Within r2SCAN+U+rVV10, Br9 Cs3 Tl1 V2 (C2/m) is found to have a net magnetic moment μ of 0.00 μB/atom.
Cd1 Mg2 O4 Zn1 (P4̄m2) was studied in LDA, where its minimum optical phonon frequency ω_min at the Γ point (imaginary modes negative) equals 79.52 cm^-1.
Holes in rhombohedral NaAsF6 (R-3) was studied in r2SCAN+SOC (remark: The holes are so heavy that they may hop rather than move in bands, which the calculation assumes), where its Seebeck coefficient α for a doping density of 1e+18/cm³ at 600 K equals 983 μV K⁻¹, its Seebeck coefficient α for a doping density of 1e+19/cm³ at 600 K equals 785 μV K⁻¹, its Seebeck coefficient α for a doping density of 1e+20/cm³ at 600 K equals 586 μV K⁻¹ and its Seebeck coefficient α for a doping density of 1e+21/cm³ at 600 K equals 388 μV K⁻¹.
PdGaSb (P42/mmc) was studied in r2SCAN, where its Pd 4d orbital occupancy per atom equals 9.3, its mean energy of the filled palladium 4d states measured from the Fermi level equals -3.94 eV, its Ga 4s orbital occupancy per atom equals 1.3, its mean energy of the filled gallium 4s states measured from the Fermi level equals -6.10 eV, its Ga 4p orbital occupancy per atom equals 1.9 and its mean energy of the filled gallium 4p states measured from the Fermi level equals -3.84 eV.
Ba3 In1 Zn2 (P4/mmm) was studied in r2SCAN, where its real part of the relative permittivity at 633 nm equals -7.2 and its Im(ε) at 633 nm equals 14.
Within r2SCAN with HSE06 band edges, antisite As on the Zr sublattice in As6 O24 Sr1 Zr4 (R3̄) (Wyckoff 6c, x = 0, y = 0, z = 0.36, in the chemical potential limit that most favors the defect) (remark: further charges may be stable) is found to have a defect formation energy ΔHD,q (q = +1, EF = EV) of -1.43 eV and a defect formation energy ΔHD,q (q = -1, EF = EV) of 4.81 eV.
Within r2SCAN+rVV10, tribasic lead sulfate (Pb₄O₂(SO₄)(OH)₂) is found to have an effective mass of holes in the a direction of 0.79 m₀ and a b-axis hole effective mass of 4.3 m₀.
Within r2SCAN+rVV10, Fd-3m PrPt2(100) on Fm-3m HfN(100) is found to have an interface separation energy of 2.29 J m⁻², a closest atomic contact across the interface of 2.24 angstrom and a work function of PrPt₂ minus that of HfN of 2.07 eV.
Ca6 Hf1 O8 (Fm3̄m) was studied in PBEsol, where its ΔEf equals -3.21 eV per atom.
the bcc tantalum(110)/defect chalcopyrite zinc aluminum selenide (100) interface was studied in r2SCAN+rVV10 (remark: this method failed a lab check: work of separation), where its interface separation energy equals 1.99 J m⁻².
tetragonal Sr₂ZnMoO₆ was studied in HSE06, where its calculated Eg equals 3.65 eV. As measured, it has a band gap of 2.7 eV (powder, diffuse reflectance).
Within r2SCAN, P3 Rh6 Sc1 Si1 (P6̄) is found to have an interband contribution to ε2 at 3 eV of 16 and an interband contribution to ε2 at 5 eV of 9.7.
C2 Ni3 (P4/mbm) (P = 6 GPa) was studied in PBEsol, where its cell volume per atom equals 8.5 A^3/atom.
Within HSE06, a F atom occupying an O lattice site in NaBr·2H₂O (P2₁/c) (at (0.22, 0.01, 0.72) on a 4e lattice site) is found to have an ε(1-/1+) − Ev of 2.82 eV and an Ec − ε(1-/1+) of 2.92 eV.
Al1 In2 Mg6 (P6̄2m) was studied in r2SCAN, where its lightness (L*) equals 93, its color coordinate a* equals 0.00, its CIELAB b* equals -1 and its C* equals 1.
Within r2SCAN, Cu2 Mg1 S3 Se1 Si1 (Cm) is found to have a C44 of 42.4 GPa, a C55 of 41.1 GPa, a C66 of 19.5 GPa, a C15 of -0.4 GPa, a C25 of -0.5 GPa and a C35 of 0.0 GPa.